First-principles data

## TaAgBa<sub>2</sub>O<sub>6</sub> [Fm-3m]
r2SCAN results
volume per atom: 14 Å³/atom

## Ni12Pt2Si7 [P-6]
r2SCAN results
volume per atom: 11 Å³/atom

## mercuric molybdate (HgMoO<sub>4</sub>) [C2/c], uniaxial strain ∥ [100]: +2.4%
PBEsol results
volume per atom: 14 Å³/atom
measured: unstrained HgMoO4 (C2/c): volume = 13.58 Å³/atom (diffraction)

## In<sub>6</sub>Cu<sub>3</sub>TlGeTe<sub>13</sub> [R3]
r2SCAN+rVV10 results
volume per atom: 33 Å³/atom

## Bi<sub>2</sub>AgPt [P-3m1]
PET-OMat-S (machine-learned potential) results
volume per atom: 25 Å³/atom

## Li2B4O7 [I41cd]
PBE results
volume per atom: 10 Å³/atom
measured: volume = 8.85 Å³/atom (diffraction)

## NaZn(OH)<sub>3</sub>·3H<sub>2</sub>O [P-1]
r2SCAN+rVV10 results
volume per atom: 8 Å³/atom

## Ca4Cu3Zn [Pmm2]
r2SCAN results
volume per atom: 24 Å³/atom

## ZnPd<sub>3</sub> [Pm-3m], biaxially strained by +1.5% in the (001) plane
r2SCAN-L results
volume per atom: 15 Å³/atom

## In<sub>2</sub>MgSiO<sub>6</sub> [R-3]
PBEsol results
volume per atom: 10 Å³/atom

## IrPSe [P2<sub>1</sub>3]
r2SCAN results
volume per atom: 17 Å³/atom

## Ir<sub>5</sub>Mn [P2/m]
PBEsol results
remark: doubtful: it relaxed to a cell whose proportions differ from the given one's by over 8%
volume per atom: 14 Å³/atom